Calculated properties

* Sr2CoAuN in P4/mmm: r²SCAN Θ_CW -735 K
* COS in R3m, rhombohedral: HSE06+D3 (remark: without LO-TO splitting) highest Γ-point phonon frequency 2102 cm⁻¹; vs measured: COS (R3m): highest zone-centre phonon 2004 cm⁻¹ (film, 65 K, infrared transmission at normal incidence)
* C12H8N6O2S in C2/c: HSE06 theoretical bandgap 3.87 eV
* Pd4Pt4Te in I4/mmm: r²SCAN DOS(E_F) 0.87 per eV per atom
* Cu3P in Pm-3m, cubic: TASK electron effective mass 0.27 m_e
* ZrRh3 contact to AlN(0001): r2SCAN with HSE06 band edges (remark: this method failed its lab check) Schottky barrier to the conduction band 3.17 eV, Schottky barrier to the valence band 2.44 eV
* Zr2SiGe in P21/c, 2 + 2 superlattice: r²SCAN V/N 18.2 A^3/atom
* K4Fe2O5 in P2_1/c, monoclinic: r2SCAN+U phonon cutoff frequency 711 cm⁻¹, highest LO phonon frequency at Γ 711 cm⁻¹, DOS-weighted average phonon frequency ω_av 266 cm⁻¹, Θ_D from the first moment of the phonon DOS 509 K, maximum phonon gap width Δω_max 133 cm⁻¹, vibrational zero-point energy 49.4 meV atom⁻¹
* YPd5Si in P4/mmm, neutral Si vacancy, 28-atom cell: r2SCAN-L DOS within ~0.4 eV of E_F 0.396 states/eV per atom
* Pt2ZrIn in P6_3/mmc, hexagonal: r²SCAN density ρ 13.21 g/cm3, ΔE vs. competing phases 11 meV atom⁻¹, cohesive energy per atom 5.81 eV/atom, density of states at the Fermi level 0.52 per eV per atom
* Rb4CaBr6 in R-3c: r2SCAN+rVV10 wavenumber shift per unit pressure of the highest-lying mode 9.2 cm-1/GPa, Gruneisen parameter of the highest phonon mode 0.70, lowest Grüneisen parameter among modes from 50 cm-1 upward 0.4, bulk modulus of elasticity 16 GPa
* Rb3U2NpO9 in P-3m1, trigonal, 237Np Mössbauer spectrum: r²SCAN δ(Np) relative to NpAl2 -36 mm/s